{"formula": "BaAg2SiTe3S", "sg": "Cm", "case": "electrons", "xc": "HSE06 + spin-orbit coupling", "peak thermoelectric power factor per relaxation time at 300 K for a thermopower magnitude of 100 μV/K or more [×10¹⁰ W/(m K² s)]": 3.3, "peak thermoelectric power factor per relaxation time at 600 K for a thermopower magnitude of 100 μV/K or more [×10¹⁰ W/(m K² s)]": 15}
{"formula": "Li5TaO5", "sg": "No. 12", "case": "point defect V_Ta", "xc": "DFT-HSE06", "(3−/5−) transition level above the valence band [eV]": 3.65, "(3−/5−) transition level below the conduction band [eV]": 1.71}
{"formula": "SbTaO4", "sg": "No. 36", "xc": "HISS", "computed band gap [eV]": 4.48, "expt.": "SbTaO4 (Pna21): band gap 3.7 eV (powder, diffuse reflectance)"}
{"formula": "Zn4MnSe4S", "sg": "No. 44", "xc": "DFT-r2SCAN", "phonon contribution to the Helmholtz free energy (T = 50 K) [meV/atom]": 30, "phonon contribution to the Helmholtz free energy (T = 100 K) [meV/atom]": 25, "phonon contribution to the Helmholtz free energy (T = 200 K) [meV/atom]": 5, "phonon contribution to the Helmholtz free energy (T = 298 K) [meV/atom]": -27, "phonon contribution to the Helmholtz free energy (T = 600 K) [meV/atom]": -166, "phonon contribution to the Helmholtz free energy (T = 1000 K) [meV/atom]": -410}